DFT results

compound  symmetry  case  theory  remark  result  measured
Al₃GaO₆  Cm  Si dopant on an Al site (Si_Al) (site 3 of 3), 1 in 12  r²SCAN+D3(BJ)  -  calculated largest energy gap near the Fermi level 4.511 eV; calculated energy of the lowest unoccupied state relative to the highest occupied state 0.000 eV  Al3GaO6 (alloy, R-3c): band gap = 7.88 eV (film, XPS energy-loss onset)
Al₂N₃Ti  Pmmn  -  r²SCAN  -  calculated band gap 0.00 eV  -
CaCeO₆U  P3m1  -  r²SCAN+U  -  mass density 7.19 g cm⁻³  -
rock-salt RbI  Fm-3m  at 2 GPa  GLLB-SC  -  electron band mass 0.34 m_e  RbI (Fm-3m) at ambient pressure: electron mass = 0.72 m_e (polaron mass, low temperature, cyclotron resonance)
BSnTi₂  R3̄m  -  r²SCAN  -  atomic volume 15.2 A^3/atom  -
Cs₂CuF₆Fe  I4/mmm  -  r²SCAN+U  -  mass density 4.84 g cm⁻³  -
ClHLi₂  R3̄m  -  LDA  -  absorption length at 30.4 nm (TDDFT) 458.5 nm; absorption length at 58.4 nm (TDDFT) 19.1 nm; 30.4 nm reflectivity calculated with time-dependent DFT 0.13 %; 58.4 nm reflectivity calculated with time-dependent DFT 3.2 %; ratio of the absorption depth at 30.4 nm to that at 58.4 nm 24.1  -
Cs₂F₆HgMg  Fm3̄m  -  r²SCAN+rVV10  -  mass density 6.16 g cm⁻³; formation energy with respect to competing phases -3 meV per atom; atomisation energy per atom 3.84 eV atom⁻¹  -
sphalerite (zinc sulfide)  -  +0.8% biaxial strain in the (001) plane  r²SCAN  -  atomic volume 19.7 A^3/atom  unstrained ZnS (F-43m): volume = 19.78 Å³/atom (diffraction)
FeO₈SbV₂  Imm2  -  r²SCAN+U  -  ΔEf -2.07 eV atom⁻¹  -
AlN₃ScY  P3m1  -  WC  doubtful: the gap is so narrow that the bands may be inverted  electron band mass 0.27 m_e  -
S₃TeW₂  Pmc2₁  -  HSE06@PBE  -  calculated band gap 1.18 eV  -
HgMgS₂  P4̄m2  -2% uniaxial strain along [001]  RPBE+SOC  -  harmonic average of the effective mass of holes over crystal directions 0.408 m_e  -
YMn2PdO6  Cmmm  -  r²SCAN+U  -  mass density 5.88 g cm⁻³; D(EF) 0.25 per eV per atom  -
Ta2V3Ga  R-3m  -  r²SCAN  -  mass density 10.84 g cm⁻³; formation energy with respect to competing phases 35 meV per atom; atomisation energy per atom 5.65 eV atom⁻¹; D(EF) 0.99 per eV per atom  -
CrF₆KNi  F4̄3m  -  r²SCAN+U+rVV10  -  mass density 3.67 g cm⁻³; formation energy with respect to competing phases 22 meV per atom  -
W2GeSi  P-6m2  -  PBEsol  -  ρ × λ (directional average) 19.00 10⁻¹⁶ Ω m²; ab-plane ρ × λ 23.48 10⁻¹⁶ Ω m²; c-axis resistivity–mean free path product 13.74 10⁻¹⁶ Ω m²; Poisson's ratio (Voigt–Reuss–Hill average) 0.278; speed of sound (longitudinal, polycrystalline) 5.431 km/s; transverse sound velocity vt of the polycrystalline aggregate 3.010 km/s  -
GeHf₂  I4/mcm  -0.75% biaxial strain in the (001) plane  r²SCAN  -  calculated band gap 0.00 eV  unstrained GeHf2 (I4/mcm): band gap = 0 eV (metallic, no gap)
AcAlPdSi₂  I4mm  (110) slab  r²SCAN  -  surface formation energy 1.05 J m⁻²  -
rock salt silver bromide  Fm3̄m  -  HSE06@PBE  -  calculated band gap 1.94 eV  band gap = 2.6 eV (NaCl structure, 298 K)
Pd6GeSi2  P-62m  -  r²SCAN  -  mass density 9.78 g cm⁻³; atomisation energy per atom 4.81 eV atom⁻¹; D(EF) 0.196 per eV per atom  -
RhH2  Fm-3m  -  r²SCAN  -  atomic volume 6.8 A^3/atom  -
Ba₂O₁₀P₂U  C2/m  -  r²SCAN  -  mass density 5.19 g cm⁻³; formation energy with respect to competing phases 6 meV per atom; atomisation energy per atom 6.08 eV atom⁻¹  -
Li₂S₃Si  Cmc2₁  -  diffusion Monte Carlo on cohesion (with LDA's fixed nodes)  -  cohesive energy E_coh from diffusion quantum Monte Carlo 4.01 eV atom⁻¹  -
Al2SbAs  P-4m2  1 + 1 superlattice  LDA  -  harmonic average of the effective mass of holes over crystal directions 0.199 m_e; G_Hill 36.78 GPa; VRH-averaged elastic modulus E 92.61 GPa  -
Cs₂Pd₂Se₅  Fmmm  -  HSEsol  -  ΔEf -0.72 eV atom⁻¹  -
AlN₂Sc  P3m1  +2.4% biaxial strain in the (0001) plane  PET-OMAD-S (machine-learned potential)  -  lattice thermal conductivity (κxx + κyy + κzz)/3 at 300 K 58.17 W/m-K; lattice thermal conductivity perpendicular to the c axis at 300 K 57.61 W/m-K; κL,c(300 K) 59.27 W/m-K; directionally averaged lattice thermal conductivity at 300 K without isotope scattering 58.19 W/m-K  -
BaPb₂S₃  Imm2  -  r²SCAN+rVV10  -  mass density 6.24 g cm⁻³; atomisation energy per atom 4.19 eV atom⁻¹  -
S₃Se₅Sn₄  Cm  atomically thin sheet, 1 layer  r²SCAN+D3(BJ)-ATM  -  cleaving energy 0.24 J m⁻²  -
C₂N₂Ta₃U  P6̄m2  -  r²SCAN  -  atomic volume 11.7 A^3/atom  -
MoNb  Pm3̄m  -  PBEsol  -  bulk resistivity at room temperature 4.1 uOhm cm  -
CsKNb₂O₆  I4mm  no spin  r²SCAN  -  ΔEf -2.69 eV atom⁻¹  -